Simulation summary

| Formula | Space group | Theory | Volume at 300 K with vibrations by r2SCAN+U [Å³ per atom] | lab value |
|---|---|---|---|---|
| CuMnO2 | C2/m | r2SCAN+U, at 300 K with vibrations | 11.71 | volume 11.38 Å³/atom (diffraction) |